In the gas phase, niobium (Nb) has an electron affinity of 0.92 eV as a free atom.

Tables give the electron affinity of molybdenum (Mo) as 0.75 eV.

The electron affinity of ruthenium (Ru) is 1.05 eV.

What is the electron affinity of rhodium (Rh)? It is 1.14 eV.